DFT results

TlSrPSe₄ [P2₁/m, #11] by r²SCAN+rVV10 -> V/N 28.4 A^3/atom
In₃AlSb₂Te₆ [C2/m, #12] by HSE06 hybrid DFT -> V/N 31.3 A^3/atom
La₄Mg₅ [I4/mmm, #139] by r2SCAN meta-GGA -> V/N 30.4 A^3/atom
TiCoB [P-62m], no spin by r2SCAN meta-GGA -> V/N 10.1 A^3/atom
Sc₄Ag₃Ga₂ [C2/m, #12] by r2SCAN meta-GGA -> V/N 19.2 A^3/atom
cubic Lu₂O₃ by r2SCAN meta-GGA -> V/N 13.9 A^3/atom [experiment: volume = 14.04 Å³/atom (diffraction)]
AgHg₂GaS₄ [I4̄2m, #121] by r2SCAN meta-GGA -> V/N 23.7 A^3/atom
Li₂NdAgBi [P4/nmm, #129] by r2SCAN meta-GGA -> V/N 22.2 A^3/atom
MgCdZn₃Se₅ [R3m, #160] by r2SCAN meta-GGA -> V/N 24.6 A^3/atom
ZnAlBiTe [R3m, #160] by DFT (PBEsol) -> V/N 30.0 A^3/atom
Na₂AgNbS₄ [I4̄2m, #121] by r2SCAN meta-GGA -> V/N 21.5 A^3/atom
MnRuGa2 [P4/mmm] by r2SCAN meta-GGA -> V/N 13.7 A^3/atom
SrMnPtO₆ [P312, #149] by r2SCAN meta-GGA -> V/N 13.3 A^3/atom
KSbTe2S6 [R3] by r²SCAN+rVV10 -> V/N 28.6 A^3/atom
La₃AlTe₆ [Cmc2₁, #36] by r2SCAN meta-GGA -> V/N 36.5 A^3/atom
PbₓRh₁₋ₓSe (x = 0.867) [Fm3̄m, #225], random alloy by r²SCAN+rVV10 (remark: The cell didn't keep the structure that is given, since its atoms moved up to 1.2 Å from their sites, so its values are those of a distorted form) -> V/N 27.4 A^3/atom